{"compound": "Ga3Al2BAs6", "space_group": "P3m1", "method": "GW (G0W0 from r2SCAN)", "theoretical lowest direct bandgap [eV]": 0.727}
{"compound": "tetragonal Ge7 Si1", "space_group": "P4̄m2, no. 115", "system": "uniaxial [110] strain of -3%", "method": "HISS", "theoretical lowest direct bandgap [eV]": 1.253, "E_strain [meV atom⁻¹]": 7.442, "stress along the uniaxial loading direction (positive for tension) [GPa]": -3.527}
{"compound": "tetragonal Al1 Li1 Se2", "space_group": "I4̄2d, no. 122", "method": "HSE06", "theoretical lowest direct bandgap [eV]": 4.000, "orientationally averaged effective hole mass (harmonic average) [m₀]": 0.565, "lab value": "Al1 Li1 Se2 (Pna21): band gap = 3.6 eV (powder, optical band gap)"}
{"compound": "monoclinic B3 Ca4 La1 O10", "space_group": "Cm, no. 8", "system": "external pressure of 2.5 GPa", "method": "RS-DDH", "theoretical lowest direct bandgap [eV]": 7.610}
{"compound": "InGa6As4Sb3", "space_group": "Cm", "method": "HSE06", "theoretical lowest direct bandgap [eV]": 0.394}
{"compound": "alpha-quartz SiO₂", "system": "external pressure of 8 GPa", "method": "MS2", "theoretical lowest direct bandgap [eV]": 6.992, "lab value": "SiO2 (P42/mnm) at ambient pressure: optical gap = 8.75 eV (single crystal, 290 K, optical absorption threshold)"}
{"compound": "AlB2P2Sb", "space_group": "P3m1", "system": "on the lattice of GaB2P2Sb", "method": "sX-LDA", "theoretical lowest direct bandgap [eV]": 0.928}
{"compound": "rhombohedral As4 Ga3 In4 P3", "space_group": "R3m, no. 160", "system": "uniaxial [0001] strain of +1.5%", "method": "r²SCAN", "theoretical lowest direct bandgap [eV]": 0.243}
{"compound": "InAl2PAs2", "space_group": "I-4m2", "system": "-3% uniaxial strain along [110]", "method": "TM", "theoretical lowest direct bandgap [eV]": 1.355}
{"compound": "36H-SiC", "space_group": "P3m1, no. 156", "method": "optB86b-vdW", "theoretical lowest direct bandgap [eV]": 2.974, "lab value": "SiC (cubic, F-43m): smallest direct gap = 6.0 eV (300 K)"}
{"compound": "monoclinic Al4 As1 P1 Sb2", "space_group": "Cm, no. 8", "method": "HSEsol", "theoretical lowest direct bandgap [eV]": 1.599}
{"compound": "tetragonal Al1 Au1 S4 Sn1", "space_group": "I4̄, no. 82", "method": "HISS", "theoretical lowest direct bandgap [eV]": 2.763, "orientationally averaged effective hole mass (harmonic average) [m₀]": 1.754}
{"compound": "trigonal Cd2 Hg1 Mg1 Te4", "space_group": "P3m1, no. 156", "method": "HISS+SOC", "theoretical lowest direct bandgap [eV]": 1.164, "orientationally averaged effective hole mass (harmonic average) [m₀]": 0.187}
{"compound": "monoclinic Br1 F1 Pb1", "space_group": "C2/m, no. 12", "method": "rev-vdW-DF2", "theoretical lowest direct bandgap [eV]": 3.285}
{"compound": "triclinic C₁₂H₁₂N₂Te₂", "space_group": "P1̄, no. 2", "method": "HSE06+D3(BJ)", "theoretical lowest direct bandgap [eV]": 2.147, "orientationally averaged effective hole mass (harmonic average) [m₀]": 1.312}
{"compound": "rhombohedral K1 O2 Tl1(112̄0) surface", "space_group": "R3̄m, no. 166", "system": "film thickness 3.4 Å", "method": "LAK", "theoretical lowest direct bandgap [eV]": 2.249}